How well do first-principles methods describe CdPo (F-43m)?

Lattice constant a. Calculations give 6.752 Å with r²SCAN. Experiment gives 6.665 Å (sphalerite, 298 K).

Density. Calculations give 6.93 g/cm³ with r²SCAN, 7.21 g/cm³ with HSEsol, 6.92 g/cm³ with HSE06, 7.34 g/cm³ with HSE06+D3 and 7.08 g/cm³ with r²SCAN+rVV10. In the lab it is 7.2 g/cm³ (sphalerite).

Volume. Calculations give 36.57 Å³/atom with LDA, 40.33 Å³/atom with optB88-vdW, 38.05 Å³/atom with PBEsol+SOC, 39.01 Å³/atom with r²SCAN+SOC, 36.35 Å³/atom with HSE06+D3, 37.01 Å³/atom with HSEsol, 37.95 Å³/atom with r²SCANh, 38.48 Å³/atom with r²SCAN, 37.24 Å³/atom with OFR2, 36.7 Å³/atom with SCAN+rVV10, 37.99 Å³/atom with PET-MAD-S 1.6 (machine-learned potential), 37.39 Å³/atom with PBEsol, 38.55 Å³/atom with HSE06 and 38.15 Å³/atom with r²SCAN+rVV10+SOC. In the lab it is 37.01 Å³/atom (diffraction).